DFT results

Na2PtH4 in I4/mmm | DFT (PBE) | V/N: 13.4 Å3/atom; vs experiment: volume = 13.49 Å³/atom (diffraction)
In2Al2P3As in Pm | GFN1-xTB (tight binding) | V/N: 23.9 Å3/atom